Calculated properties

With r²SCAN, we obtain for Li2CeAgBi2 (space group P-3m1, no. 164) an EFG Vzz (Li) of 0.017 ×10²¹ V/m², an electric field gradient asymmetry η at the lithium nucleus of 0.01, a size of the Li NMR quadrupolar coupling CQ of 0.017 MHz, a highest NQR transition frequency for Li of 0.008 MHz, an EFG Vzz (Ag) of -0.98 ×10²¹ V/m² and an electric field gradient asymmetry η at the silver nucleus of 0.00.
Calculations on L12 TiAl3 (space group Pm-3m) (+1% uniaxial strain along [110], other dimensions held) with LDA yield a lowest zone-center optical phonon frequency (negative if imaginary) of 260.4 cm-1.
With r²SCAN, we obtain for Sr3Ir2Zn4 (space group C2/m, no. 12) an imaginary dielectric function ε2 (interband only) at 0.5 eV of 68, an imaginary dielectric function ε2 (interband only) at 0.75 eV of 34, an imaginary dielectric function ε2 (interband only) at 1 eV of 26, an imaginary dielectric function ε2 (interband only) at 1.25 eV of 23, an imaginary dielectric function ε2 (interband only) at 1.5 eV of 20 and an imaginary dielectric function ε2 (interband only) at 2 eV of 15.
Calculations on Hf2FeP (space group P2_1/m, no. 11) with r²SCAN yield a maximum local magnetic moment of 0.98 μB, a Js of 0.00 T and an absolute spin polarisation at the Fermi level of 0.00 %.
With r²SCAN, we obtain for bismuth manganite (space group Pnma, no. 62) a maximum local magnetic moment of 3.43 μB, a Js of 0.79 T, an absolute spin polarisation at the Fermi level of 100 % and an E(lowest non-FM order) − E(FM) of 26 meV per magnetic atom. As measured, BiMnO3 (monoclinic distorted perovskite, C2/c) has a saturation moment per atom of 0.72 μB (ceramic, 5 K, magnetometry). As measured, BiMnO3 (monoclinic perovskite, C2) has an ordered moment of 3.2 μB (for Mn, 20 K, neutron powder diffraction).
With r²SCAN+rVV10, we obtain for Li2NpSbTe4 (space group P2/m) a Np spin moment magnitude (with SOC) of 3.69 μB.
With r²SCAN shifted to the HSE06 gap, we obtain for Cs6ZnF8 (space group R-3, no. 148) a direct absorption edge (α = 1 μm⁻¹) of 7.65 eV, a calculated absorption edge offset above Eg of 0.59 eV, a direct absorption edge (α = 10 μm⁻¹) of 8.20 eV, an absorption coefficient at 589 nm from direct transitions of 0.00 per μm and an ideal solar conversion efficiency of a 0.5 micron thick PV cell without phonon-assisted absorption of 0.0 %.
With r²SCAN with HSE06 band edges, we obtain for a Sb interstitial in PbSb2O6-type calcium metaantimonate (space group P-31m, no. 162) (optimal growth conditions for forming the defect) (remark: further charges may be stable) a defect formation energy at the valence band maximum (q = +2) of -1.92 eV and a defect formation energy at the valence band maximum (q = +1) of 0.37 eV.
With r²SCAN, we obtain for Mn2FeAl (space group P4mm, no. 99) a volume dependence of the magnetic moment, ∂ln m/∂ln V of 0.85 and a bulk modulus (K) of 99.8 GPa.
With r²SCAN, we obtain for Ni replacing Ir (next to 10 Ir and 2 Ti) in TiIr7 (space group Fm-3m, no. 225) (substituted fraction x = 1/28) an a-axis length of 7.677 Å, a doped-site bond distance d_avg, averaged over the 12 nearest neighbours of 2.701 Å and a relative change in volume per atom of -0.662 %.
Calculations on HfZn2Ge (space group P4/mmm, no. 123) with r²SCAN+SOC yield an electronic DOS in a window of about ±0.2 eV centered on the Fermi energy of 0.321 states/eV per atom and a mean Fermi speed of 7.610 10⁵ m/s.
With r²SCAN, we obtain for BaB2S6 (space group Cmce) (at 300 K) a lattice thermal conductivity κL of 2.0 W m-1 K-1, a lattice thermal conductivity κl in the absence of isotopic disorder of 2.0 W m-1 K-1, a κph with boundary scattering for 100 nm grains of 1.6 W m-1 K-1, a lattice contribution to the thermal diffusivity of 1.3 mm²/s, a volumetric specific heat at constant volume of 1.52 MJ/(m³ K) and an anharmonic linewidth/frequency (heat-capacity-weighted, %) of 3.6.
Calculations on positive charge carriers (holes) in Ca3LaRhO6 (space group R-3c, no. 167) with HSE06+SOC yield a thermoelectric power at 900 K and a carrier density of 1e+18 cm⁻³ of 802 uV/K, a thermoelectric power at 900 K and a carrier density of 1e+19 cm⁻³ of 604 uV/K, a thermoelectric power at 900 K and a carrier density of 1e+20 cm⁻³ of 405 uV/K and a thermoelectric power at 900 K and a carrier density of 1e+21 cm⁻³ of 206 uV/K.
With r²SCAN+rVV10, we obtain for C22H28MnN6O10S2 (space group P-1) an avg. Bader vol. (N) of 14.5 Å3, an avg. Bader vol. (H) of 4.2 Å3, an avg. Bader vol. (Mn) of 10.3 Å3, an avg. Bader vol. (C) of 8.9 Å3, an avg. Bader vol. (O) of 18.0 Å3 and an avg. Bader vol. (S) of 26.5 Å3.
Calculations on Ni2V8O15 (space group C2/c, no. 15) with r²SCAN+U yield a density ρ of 5.10 g/cm^3.
Calculations on Cs2Te2 (space group Pbam, no. 55) with r²SCAN+rVV10 yield a bulk-to-shear modulus ratio of 1.56, a longitudinal speed of sound of 2.43 km s⁻¹, a shear wave velocity of 1.43 km s⁻¹, a mean acoustic wave velocity of 1.58 km s⁻¹, a T_Debye of 134 K and a minimum lattice thermal conductivity of 0.24 W m-1 K-1.
With r²SCAN, we obtain for a PrPt4B(10-11) slab (space group P6/mmm, no. 191) (outermost layer half a layer of Pr, subsurface B) a Δz of surface Pr (positive away from the slab center) of -0.40 Å.
With r²SCAN, we obtain for Cs2IrTe3O12 (space group C2/m, no. 12) (evaluated at temperature T = 300 K) a phonon thermal conductivity in the a direction inside one 100 nm grain of 2.2 W m-1 K-1, a single-grain lattice thermal conductivity κl (b axis, 100 nm grain) of 2.6 W m-1 K-1 and a lattice thermal conductivity along the c axis within a single 100 nm grain of 2.4 W m-1 K-1.
With r²SCAN, we obtain for Hf4RuRh3 (space group P4/mmm, no. 123) a resistivity × MFP, worst axis of 8.45 ×10⁻¹⁶ Ω m².
Calculations on ZrGaAl2 (space group I4/mmm) (at 10 GPa) with r²SCAN (remark: doubtful) yield a lowest zone-center optical phonon frequency (negative if imaginary) of 85.80 cm-1.
Calculations on C18H15FO (space group Pc, no. 7) with r²SCAN+rVV10 yield a calculated direct band gap of 3.80 eV.
Calculations on an Ag interstitial in 2H-silver cobalt oxide (space group P6_3/mmc, no. 194) (optimal growth conditions for forming the defect) with r²SCAN with HSE06 band edges yield an energy of defect formation with the Fermi level at the gap centre of 4.93 eV.
With r²SCAN with HSE06 band edges, we obtain for a Ca monovacancy in calcium silicon nitride (space group Pbca, no. 61) (growth environment most conducive to this defect, lattice site 8c (0.24, 0.51, 0.57)) a defect formation energy at the valence band maximum (q = +2) of 3.18 eV, a defect formation energy at the valence band maximum (q = -1) of 3.88 eV and a defect formation energy at the valence band maximum (q = -2) of 4.71 eV.
With PBEsol+D3(BJ), we obtain for a Ba4Bi2O(100) slab (space group I4mm, no. 107) (film 10.4 angstroms in thickness) a surface ionization potential (IP) of 1.63 eV.